Compound & Symmetry & System & Functional & Remark & Result & measured \\
\hline
Ba13Sn8Si6P22 & I-42m & - & r2SCAN+rVV10 shifted to the HSE06 gap & - & ordinary refractive index at 589 nm 3.88; refractive index for 589 nm light polarised parallel to the c-axis 3.72 & - \\
monoclinic C8H24N7Ta & C2/m, #12 & - & r2SCAN+rVV10 & - & electron DOS mass m_de 14 m0; N_c at 300 K 1.4e+21 per cm³; energy separation to the next conduction band 0.45 eV; m_h* 13 m0; hole density-of-states effective mass 7.5 m0; effective density of states for holes at T = 300 K 5.2e+20 per cm³ & - \\
triclinic SrAgS2O8 & P-1, #2 & - & r²SCAN & - & energy offset ΔE to the next same-spin valence band 0.04 eV & - \\
hexagonal WLiRbO4 & P63, #173 & - & HSE06 & - & calculated minimum direct band gap 6.276 eV & - \\
tetragonal BiSn5La8 & I-4, #82 & - & r²SCAN & - & La 5d PDOS per atom integrated over occupied states 2.0; centroid of the occupied La 5d PDOS (E_F = 0) -1.90 eV; La 4f PDOS per atom integrated over occupied states 0.1; centroid of the occupied La 4f PDOS (E_F = 0) -1.33 eV; Sn 5s PDOS per atom integrated over occupied states 1.4; centroid of the occupied Sn 5s PDOS (E_F = 0) -6.99 eV & - \\
Y2CoRu3 & R-3m & - & r²SCAN & - & G-modulus 36.5 GPa; Young's modulus of elasticity 102 GPa; Poisson's ratio 0.39; density 8.72 g cm⁻³; bulk modulus B 154 GPa; Ranganathan–Ostoja-Starzewski anisotropy index 1.6 & - \\
trigonal PtSn2HfS8 & P3m1, #156 & +3.6% equibiaxial strain in (0001) & HSE06 & - & calculated band gap 1.35 eV & - \\
orthorhombic Co3Ge2 & Cmcm, #63 & - & r²SCAN & - & volume magnetization μ_0M 0.25 T; spin polarization at the Fermi level 18 % & - \\
orthorhombic Pd5Ba2Ge3 & Ibam, #72 & - & r²SCAN & - & shortest Pd–Ge bond length 2.49 Å; shortest Ba–Pd bond length 3.30 Å & - \\
monoclinic Pt2CoLa6 & P21/c, #14 & - & r²SCAN & - & Pt 5d PDOS per atom integrated over occupied states 8.9; centroid of the occupied Pt 5d PDOS (E_F = 0) -3.58 eV & - \\
rhombohedral Am6NpO12 & R-3, #148 & - & r²SCAN & - & F_vib(50 K) 48 meV atom⁻¹; F_vib(100 K) 45 meV atom⁻¹; F_vib(200 K) 32 meV atom⁻¹; F_vib(298 K) 10 meV atom⁻¹; F_vib(600 K) -99 meV atom⁻¹; F_vib(1000 K) -300 meV atom⁻¹ & - \\
wulfenite (PbMoO4) & I41/a & - & LDA & - & C33 104 GPa; C44 26.9 GPa; C66 47.1 GPa & C33 = 91.7 GPa (experiment of Coquin 1971), C44 = 26.7 GPa (wulfenite, 298 K), C66 = 34.8 GPa (single crystal) \\
MnPaP2N6 & C2/c & - & r2SCAN shifted to the HSE06 gap & - & refractive index for 589 nm light polarised at an angle of 16° to the a-axis 2.58; refractive index along the b axis at 589 nm 2.65; RI at 589 nm (34° from the c axis) 2.93 & - \\
AgInGa4Te8 & C2 & - & r2SCAN with spin–orbit coupling & The undoped crystal's own electrons and holes change the coefficient by 10 μV/K or more up to 10¹⁸ per cm³ at 600 K and up to 10¹⁹ at 900 K, and the second set's often at heavier doping and lower temperature too. Those values, of which some even have their sign reversed, hang on the gap, and on giving electrons and holes the same relaxation time. r2SCAN usually makes a gap too narrow. HSE06 gives these bands a gap of 0.75 eV & undoped thermopower S at 300 K with relaxation time inversely proportional to the DOS -568 uV/K; undoped thermopower S at 600 K with relaxation time inversely proportional to the DOS -349 uV/K; undoped thermopower S at 900 K with relaxation time inversely proportional to the DOS -262 uV/K & - \\
tetragonal ZrMgN2 & I41/amd, #141 & - & r²SCAN & - & slope of E_g versus pressure -9.8 meV/GPa; calculated hydrostatic deformation potential of the gap (dE_g/dlnV) 1.90 eV; calculated V(∂E_g^dir/∂V) 1.90 eV; bulk modulus B 193 GPa & - \\
squaric acid (C4H2O4) & - & - & r2SCAN+rVV10 & - & effective mass of holes in a direction inclined at 22° to [10−1] 0.90 m0; effective mass of holes in a direction inclined at 22° to [101] 0.93 m0; b-axis hole effective mass 5.3 m0 & - \\
monoclinic C6H9Cl3O & P21/c, #14 & - & r2SCAN+rVV10 & - & b-axis hole effective mass 43 m0; valence-band hole effective mass at an angle of 18° to c 43 m0 & - \\
C19H14IN & P-1 & - & r2SCAN+rVV10 & - & I 5p PDOS per atom integrated over occupied states 4.9; VBM-referenced center of mass of the occupied I 5p partial DOS -2.53 eV & - \\
monoclinic Pb2Zn3P2O14Te2 & P21/c, #14 & - & r²SCAN & - & energy above the hull (EAH) 0.0 meV atom⁻¹; atomization energy per atom 4.43 eV/atom; density 6.03 g cm⁻³; ΔH_f (incl. SOC) -1.737 eV/atom & Pb2Zn3P2O14Te2 (monoclinic): density = 6.003 g/cm³ (calculated from X-ray cell) \\
tetragonal InCuSiS4 & I-4, #82 & calculated at 300 K & r²SCAN & - & κ_lat (a axis) 6.9 W/mK; κ_L,b 6.9 W/mK; lattice thermal conductivity along the c axis 9.7 W/mK & - \\
tetragonal Au2Lu & I4/mmm, #139 & - & PBE & - & V/N 20.3 Å³/atom & - \\
orthorhombic calcium pyroantimonate (Ca2Sb2O7) & Imma, #74 & - & HSE06 & - & calculated minimum vertical gap between the valence and conduction bands 4.08 eV; calculated SOC-corrected band gap 3.79 eV & band gap = 3.6 eV (powder) \\
tetragonal Sn3Pd4YLa2 & P-4m2, #115 & - & r²SCAN & - & enthalpy of formation -0.89 eV/atom & - \\
TlCrOsO6 & P312 & - & r²SCAN & - & Os 5d PDOS per atom integrated over occupied states 5.1; centroid of the occupied Os 5d PDOS (E_F = 0) -5.04 eV; O 2p PDOS per atom integrated over occupied states 4.8; centroid of the occupied O 2p PDOS (E_F = 0) -4.15 eV & - \\